Computed values

| formula | space group | method | remark | result | experimental value |
|---|---|---|---|---|---|
| D03 Fe3Ga | - | DFT (r2SCAN) | - | magnetic moment 1.92 μB per atom | - |
| Na3PrS3 | R-3c | DFT (r2SCAN) | - | volume per atom 23.1 Å³/atom | - |
| CeTh2O4S2 | I4/mmm | DFT (r2SCAN) | - | volume per atom 16.4 Å³/atom | - |
| Rb2BeSiO4 | F-43m | DFT (r2SCAN) | - | crystal density 4.20 g/cm3; decomposition energy (negative if stable) -11 meV atom⁻¹; cohesive energy Ec 5.29 eV atom⁻¹ | - |
| ScUO4 | I41/amd | DFT (r2SCAN) | - | crystal density 8.24 g/cm3; decomposition energy (negative if stable) 37 meV atom⁻¹; cohesive energy Ec 7.11 eV atom⁻¹ | - |
| Mn(OH)Br | P63mc | r²SCAN+rVV10 | - | largest local moment 4.20 μB; saturation magnetisation μ_0M_s 0.00 T; energy gain of the FM state over the most stable alternative spin configuration -13 meV per magnetic atom | - |
| LuBiO3 | P21/m | r²SCANh | - | magnetic moment 0.00 μB per atom | - |
| face-centered cubic lead | - | DFT (PBEsol) | - | bulk modulus K 49 GPa | bulk modulus = 43 GPa (fcc) |
| ZrMoSe4 | P-6m2 | GFN1-xTB (tight binding) | doubtful: it relaxed to a cell whose proportions differ from the given one's by over 8% | computed minimum direct energy gap 0.368 eV | - |
| Mn2Ni2SiSb | I-42d | DFT (r2SCAN) | - | crystal density 6.82 g/cm3; decomposition energy (negative if stable) 134 meV atom⁻¹; cohesive energy Ec 4.15 eV atom⁻¹; DOS at EF 0.38 per eV per atom | - |
| Th2GeO2 | I4/mmm | DFT (r2SCAN) | - | volume per atom 19.3 Å³/atom | - |
| ScAlNAs | P3m1 | MACE-MPA-0 (machine-learned potential) | - | lowest optical phonon frequency at Γ (imaginary shown as negative) 119.7 1/cm | - |
| NaInTe2 | R-3m | r²SCAN+rVV10 | - | volume per atom 29.7 Å³/atom | NaInTe2 (I4/mcm): volume = 31.53 Å³/atom (diffraction) |
| CaPdZn | Pnma | DFT (r2SCAN) | - | heat of formation -0.64 eV atom⁻¹ | - |
| SnIBr | Pnma | hybrid DFT (HSE06) | - | computed bandgap energy 2.95 eV | - |
| CaFe2GeO6 | C2 | r²SCAN+U | - | largest local moment 4.00 μB; saturation magnetisation μ_0M_s 0.00 T; energy gain of the FM state over the most stable alternative spin configuration -150 meV per magnetic atom | - |